First-principles data

1. VP3O9 in P212121: r2SCAN+U volume 11.8 Å3/atom [experiment: VP3O9 (Cc): volume = 12.14 Å³/atom (diffraction)]